Calculated properties

monoclinic PbPaF7 [No. 11] | DFT-r2SCAN | energy of formation -3.6 eV per atom
Sr5BaO6 [C2/m] | DFT-PBEsol | energy of formation -2.8 eV per atom
Cu2ZnMn(AsO4)2 [P-1] | r2SCAN+U | energy of formation -1.4 eV per atom
Ag0.5Cu1.5CdGeS4 [Pmn21], random alloy | DFT-r2SCAN | energy of formation -0.5 eV per atom
layered lithium cobalt oxide | DFT-PBEsol | energy of formation -1.6 eV per atom [measured: formation enthalpy = -679.6 kJ/mol, or -1.761 eV/atom (powder, 300 K)]
tetragonal HfPd5Al [No. 123] | DFT-r2SCAN | energy of formation -0.8 eV per atom
tetragonal NiZnTe [No. 129] | DFT-HSE06 | energy of formation -0.2 eV per atom
hexagonal LaAgSi [No. 187] | DFT-r2SCAN | energy of formation -0.6 eV per atom
monoclinic SrTlGaP2 [No. 12] | SOGGA11 | energy of formation -0.6 eV per atom
BaFeSi4O10 [P4/ncc] | DFT-HSE06 | energy of formation -2.8 eV per atom
monoclinic Eu3U2O10 [No. 12] | DFT-r2SCAN | energy of formation -3.4 eV per atom
Mo2.25V0.75B2 [No. 127], disordered solid solution | DFT-r2SCAN | energy of formation -0.5 eV per atom